DFT results

rutile platinum dioxide in P4_2/mnm
functional: HSE06 with spin–orbit coupling
intrinsic a-axis thermopower at 600 K: -402 μV/K
intrinsic a-axis thermopower at 900 K: -302 μV/K
intrinsic Scc(600 K): -341 μV/K
intrinsic Scc(900 K): -252 μV/K

S (sulfur) in Pm-3m, at 1.5 GPa
functional: PET-OMat-S (machine-learned potential)
average volume per atom: 17.0 Å3/atom
lab value: S (Fddd) at ambient pressure: volume = 26.15 Å³/atom (293 K, diffraction)